Calculated properties

According to SCAN, Cs2SnBr4Cl2 (I4/mmm) (remark: doubtful) has an orientationally averaged effective hole mass (harmonic average) of 1.185 m₀.
At the DFT (LDA) level, F_O in wurtzite zinc monoxide (#186) (on 1 of 18 sublattice sites) shows an a of 3.201 Å, a lattice parameter c of 5.189 Å, an average distance from the impurity site to the 4 nearest atoms of 2.132 Å and a volumetric strain based on volume per atom of 1.609 %.
At the r2SCAN+rVV10 level, Au2TcI6 (#148) shows a crystal density of 7.05 g/cc and a crystal binding energy relative to isolated atoms of 2.65 eV/atom.
According to PET-MAD, on structures that it relaxed and DFT didn't, LaRhGa(101) surface (#62) (remark: on (101), nearest to Rh) has an activation energy for dissociative chemisorption of N2(g) (ML potential energies and geometries) of 0.16 eV, a MLIP activation barrier Ea for dissociation of adsorbed N2 at MLIP-optimized geometries of 1.01 eV, a N2 dissociation TS energy from a machine-learning potential on structures it optimized of 0.16 eV and an E_ads(dissociated N2, adjacent fragments, MLIP//MLIP) of -0.52 eV.
According to PET-MAD-S 1.6 (machine-learned potential), rock salt lead monoselenide (#225) (biaxially strained by -1.5% in the (111) plane) has an energy difference ΔE with respect to the unstrained lattice of 2.270 meV per atom and an average in-plane stress (tensile positive) of -0.851 GPa.
According to DFT-r2SCAN, barium perrhenate (#148) has a crystal density of 4.01 g/cc, an energy relative to the most stable decomposition products of 14 meV per atom and a crystal binding energy relative to isolated atoms of 5.81 eV/atom. Experimentally, BaRe2O8 (phase not stated) has a density of 5.91 g/cm³.
According to DFT-r2SCAN, CsCaCl3 (P63/mmc) has a crystal density of 2.81 g/cc, an energy relative to the most stable decomposition products of 55 meV per atom and a crystal binding energy relative to isolated atoms of 3.90 eV/atom. In experiments on CsCaCl3 (Pm-3m), the density is 2.9 g/cm³.
According to VASP (PBE, rigid bands), Cl|Si3|H at −1.5% strain with 20×10¹² holes per cm² has a Stark shift of the band gap of 19 meV.
According to DFT-PBEsol, La2AlSi (#38) has a crystal density of 5.25 g/cc and a density of states at the Fermi level of 1.03 per eV per atom.
At the DFT-r2SCAN level, AuIn2 (I4/mcm) shows an E_f of -0.19 eV/atom. As measured, AuIn2 (Fm-3m) has a formation enthalpy of -18 kcal/mol (298.15 K).
According to DFT-r2SCAN, CuGaF6 (R-3) has a calculated energy gap of 2.04 eV.
At the WC level, O3-NaRhO2 (#166) (biaxially strained by -1.5% in the (0001) plane) shows a calculated energy gap of 1.25 eV. In experiments on unstrained NaRhO2 (R-3m), the band gap is 1.8 eV (298 K, UV-vis diffuse reflectance).